monoclinic SrBi(BF4)F6 (space group P2_1/c, monoclinic) by r2SCAN => elastic modulus c11 47.3 GPa, elastic modulus c12 22.9 GPa, elastic modulus c13 5.8 GPa, elastic modulus c22 54.7 GPa, elastic modulus c23 19.8 GPa, elastic modulus c33 47.2 GPa
tetragonal Nb2MnPt9 (space group P4/mmm, tetragonal) by PBEsol => average volume per atom 15.2 Å^3/atom
tetragonal Y2Cu2O2TeS (space group P4mm, tetragonal) by r2SCAN => m_n* parallel to the (001) plane 0.41 m₀, electron m* (∥ c) 0.75 m₀
rock-salt YSe (space group Fm-3m) by r2SCAN => T_c (μ* = 0.10) 7.5 K, T_c (μ* = 0.16) 5.0 K
LaAg8Sn3 (space group P3m1) by r2SCAN => CIELAB lightness L* 87, a* value 2, b* value 2, metric chroma C*_ab 3
trigonal Bi4InSe7 (space group P-3m1, trigonal) by r2SCAN+rVV10 => modulus of elasticity in shear 13.9 GPa, Poisson ratio (ν) 0.31, D_calc 7.34 g cm⁻³, bulk modulus 32.3 GPa, B/G ratio 2.37
monoclinic LiBaMnS3 (space group P2_1/m, monoclinic) by r2SCAN => Ba quadrupolar coupling magnitude 60.7 MHz, maximum barium nuclear quadrupole resonance (NQR) frequency 30.4 MHz, zz component of the Mn electric-field-gradient tensor in its principal axis system -3.84 ×10²¹ V/m², Mn quadrupolar asymmetry parameter η_Q 0.11, Mn quadrupolar coupling magnitude 30.7 MHz, maximum manganese nuclear quadrupole resonance (NQR) frequency 9.18 MHz
monoclinic MnV2Se4 (space group C2/m, monoclinic) by r2SCAN => energy separation to the next valence band of the same spin 0.10 eV
WRuB4 (space group P-6m2), 99Ru Mössbauer spectrum by r2SCAN => Ru Mössbauer isomer shift with respect to ruthenium metal -0.23 mm/s, quadrupolar coupling constant at the Ru nucleus -0.79 mm/s, zz component of the Ru electric-field-gradient tensor in its principal axis system -10.2 ×10²¹ V/m², Ru quadrupolar asymmetry parameter η_Q 0.00
Pd2ZnIn (space group P4/mmm) by r2SCAN => maximum ρλ over the transport axes 8.78 ×10⁻¹⁶ Ω m²
monoclinic NaCaSiO3(OH) (space group P2_1, monoclinic), Ca vacancy (V(Ca)) by r2SCAN with HSE06 band edges => double acceptor level (-1/-2) above E_v 2.72 eV, double acceptor level (-1/-2) below E_c 3.57 eV
In5S8 (space group F-43m) by r2SCAN => In 5s electron count per atom (filled states) 0.9, centre of gravity of the occupied In 5s states with respect to the Fermi energy -5.79 eV, In 5p electron count per atom (filled states) 1.5, S 3p electron count per atom (filled states) 4.6, centre of gravity of the occupied S 3p states with respect to the Fermi energy -1.97 eV
monoclinic TiSn2Se6 (space group C2/m, monoclinic), at the lattice parameters of ZrSn2Se6 by LDA => density of states within about 0.2 eV of the Fermi energy 0.345 states/eV per atom
orthorhombic Ti4N (space group Cmmm, orthorhombic), As substitutional on N (As(N)), substituted fraction x = 1/6 by r2SCAN => density of states within about 0.4 eV of the Fermi energy 0.800 states/eV per atom
hexagonal HoNiAl (space group P-62m, hexagonal) by r2SCAN => total e–ph coupling constant 0.57, proportion of the total e-ph coupling strength λ carried by the three lowest-lying branches 26 %, T_c (superconducting, no 4f moments) 1.8 K, SC transition temperature including gap anisotropy in the absence of 4f moments 2.0 K, McMillan estimate of T_c with the 4f electrons treated as non-magnetic 2.1 K, Allen–Dynes T_c neglecting 4f magnetic moments 2.2 K
SiO2 (space group P6322) by HSE06 (remark: without LO-TO splitting) => highest Γ-point phonon frequency 1270 cm-1 [expt.: SiO2 (rutile (stishovite), P42/mnm): highest zone-centre phonon 967 cm⁻¹ (Raman scattering)]
monoclinic Tl4O(CO3) (space group Cm, monoclinic) by r2SCAN => total magnetic moment per atom 0.00 μB/atom
rhombohedral Ca3Y3MgSe8 (space group R-3m, rhombohedral) by r2SCAN+rVV10 => real part of the dielectric function at 633 nm 4.8, optical dielectric constant (imaginary part, 633 nm) 0.22
tetragonal AgInS2, vanadium substitutional on Ag by the study of a defect (r2SCAN, along one configuration coordinate) => FWHM of the defect emission band at 300 K 0.32 eV, defect electron-phonon coupling strength (Huang-Rhys S) 12.5
rhombohedral Sn2O3 (space group R-3, rhombohedral), N substitutional on O (N(O)) by r2SCAN+rVV10 with HSE06 band edges => acceptor level (0/-1) above E_v 0.92 eV, acceptor level (0/-1) below E_c 2.29 eV
triclinic C4H12BKO12Sr (space group P1, triclinic) by r2SCAN and r2SCAN+rVV10 => highest infrared-active longitudinal optical mode frequency 3762 cm-1
orthorhombic Rb4AuCl3 (space group Cmmm, orthorhombic) by r2SCAN+rVV10 => Rb 4p electron count per atom (filled states) 6.0, VBM-referenced center of mass of the occupied Rb 4p partial DOS -9.69 eV, Au 5d electron count per atom (filled states) 10, VBM-referenced center of mass of the occupied Au 5d partial DOS -1.12 eV, Cl 3p electron count per atom (filled states) 5.8, VBM-referenced center of mass of the occupied Cl 3p partial DOS -1.82 eV
Y2Ru2Zn (space group Immm) by r2SCAN => zz component of the Zn electric-field-gradient tensor in its principal axis system 8.46 ×10²¹ V/m², Zn quadrupolar asymmetry parameter η_Q 0.54, Zn quadrupolar coupling magnitude 24.9 MHz, maximum zinc nuclear quadrupole resonance (NQR) frequency 7.12 MHz
cubic TaFeRu2 (space group Fm-3m, cubic), 99Ru Mössbauer spectrum by r2SCAN => Ru Mössbauer isomer shift with respect to ruthenium metal -0.14 mm/s, quadrupolar coupling constant at the Ru nucleus 0.00 mm/s